HoVO4 [I41/a] by DFT (r2SCAN) (remark: 4f levels left out) => theoretical least direct gap 3.09 eV; vs measured: HoVO4 (I41/amd): band gap = 3.79 eV (optical absorption)
Rb2PdPu3O12 [C2/m] by hybrid DFT (HSE06) => theoretical least direct gap 0.84 eV
Tl2CdGeS4 [I-42m] by hybrid DFT (HSE06) => theoretical least direct gap 1.62 eV, theoretical band gap with spin-orbit coupling 1.40 eV, density 5.84 g/cm³, energy above competing phases 28 meV/atom